Simulation summary

Al1 Mo2 Ru1 (space group Immm) was studied in DFT-r2SCAN, where its absolute value of the nuclear quadrupole coupling constant of ruthenium equals 73.7 MHz, its position of the highest-frequency peak in the ruthenium NQR spectrum equals 20.3 MHz, its Al-site Vzz equals -0.65 ×10²¹ V/m², its (Vxx − Vyy)/Vzz at the Al site equals 0.99, its absolute value of the nuclear quadrupole coupling constant of aluminum equals 2.32 MHz and its position of the highest-frequency peak in the aluminum NQR spectrum equals 0.614 MHz.
Co5 Fe4 (space group I4/mmm) was studied in DFT-r2SCAN, where its formation energy from the elements equals -0.14 eV per atom.
Within r²SCAN+rVV10, ordered Ga0.5Al0.5Cl2 (space group Pnna) is found to have a Ga-site Vzz of 0.57 ×10²¹ V/m², a (Vxx − Vyy)/Vzz at the Ga site of 0.38, an absolute value of the nuclear quadrupole coupling constant of gallium of 2.37 MHz, a position of the highest-frequency peak in the gallium NQR spectrum of 1.21 MHz, an Al-site Vzz of -0.59 ×10²¹ V/m² and a (Vxx − Vyy)/Vzz at the Al site of 0.35.
Within r²SCAN+rVV10, Al1 Ba2 Se4 (space group P21/c) is found to have an average net Bader charge per Ba atom of 1.46 e, an average net Bader charge per Al atom of 2.23 e and an average net Bader charge per Se atom of -1.29 e.
MoNi2Ru (space group P4/mmm) was studied in DFT (LDA), where its electronic DOS in a window of about ±0.2 eV centered on the Fermi energy equals 1.524 states/eV per atom and its average vF equals 2.651 10⁵ m/s.
Within DFT-r2SCAN, the Cr1 Fe5 N2 Ti6(10-14) surface (space group R-3m) is found to have a specific surface energy of 2.55 J/m2.
Within r²SCAN+U, Mg1 Ni2 O6 Sb1 (space group R3) is found to have a Mg-site Vzz of 0.56 ×10²¹ V/m², a (Vxx − Vyy)/Vzz at the Mg site of 0.00, an absolute value of the nuclear quadrupole coupling constant of magnesium of 2.67 MHz, a position of the highest-frequency peak in the magnesium NQR spectrum of 0.802 MHz, a Sb-site Vzz of 2.11 ×10²¹ V/m² and a (Vxx − Vyy)/Vzz at the Sb site of 0.00.
Within DFT-r2SCAN, Cr1 Ni9 Zn2 (space group P4/mmm) is found to have a real dielectric function ε1(633 nm) of -18 and an ε2 at 633 nm of 27.
Within DFT-PBEsol, K1 Li1 Sb1 Tl1 (space group R3m) is found to have an a-axis length of 4.706 Å, a c of 19.64 Å, a theoretical density of 4.920 g/cm³ and an average distance from each atom to its closest neighbor of 3.056 Å.
Within r²SCAN+D3(BJ), 1T-palladium disulfide is found to have an electronic DOS in a window of about ±0.2 eV centered on the Fermi energy of 0.277 states/eV per atom, an average vF of 3.921 10⁵ m/s, a G_Hill of 34.70 GPa, a polycrystalline Young's modulus (Hill) of 85.36 GPa, a c11 of 186.1 GPa and a c12 of 62.24 GPa.
Within r²SCAN+rVV10, cubic lithium antimonide (110) deposited on cubic strontium titanate (110) is found to have a work of separation of 1.44 J/m2, a minimum distance across the interface d_min of 1.84 Å and an interface dipole potential of 0.53 eV.
Measurements on LiBr (Fm-3m) find a shear modulus of 14.7 GPa (rock salt, 300 K, Hill average of single-crystal elastic constants, ultrasonic pulse), a Young's modulus of 37.67 GPa (NaCl structure, polycrystal, 298 K, Voigt-Reuss-Hill average of single-crystal constants, from single-crystal elastic constants), a Poisson's ratio of 0.267 (single crystal, 300 K), a C11 of 39.37 GPa (NaCl structure, single crystal, 298 K, adiabatic, ultrasonic) and a C12 of 18.7 GPa (295 K). rock salt lithium bromide was studied in revPBE+D3, where its orientation-averaged shear modulus G equals 23.7 GPa, its Young's modulus (isotropic average) equals 57.2 GPa, its ν_iso equals 0.205, its c11 equals 64.4 GPa, its c12 equals 16.3 GPa and its c13 equals 16.3 GPa.
Within DFT-r2SCAN, As1 P2 Y3 (space group I4/mmm) is found to have a ħω_p (intraband, unscreened) of 1.69 eV, an energy of the lowest-lying plasmon of 10.94 eV, an absorptance averaged over the solar spectrum in the opaque limit of 63 %, a luminous transmittance of a 10 nm thick film of 41 %, a spectral extent of optical hyperbolicity of 0.00 eV and a mean imaginary dielectric constant ε₂ due to interband transitions at wavelengths of 800 to 2500 nm of 6.0.
Within r²SCAN+U, LiCr2O4 (space group Fd-3m) is found to have a total magnetic moment per atom of 0.71 Bohr magnetons per atom.
Within r²SCAN + spin-orbit coupling, Fe4 Nb1 Ti3 (space group P4/mmm) is found to have a m_orb(Nb) for M ∥ a of -0.013 μ_B.
Within r²SCAN+rVV10, ordered BaTe0.5Se0.375S0.125 (space group R-3m) (temperature: 600 K) is found to have a cutoff frequency for 50% of the phonon heat transport of 38 cm^-1 and a cutoff frequency for 90% of the phonon heat transport of 80 cm^-1.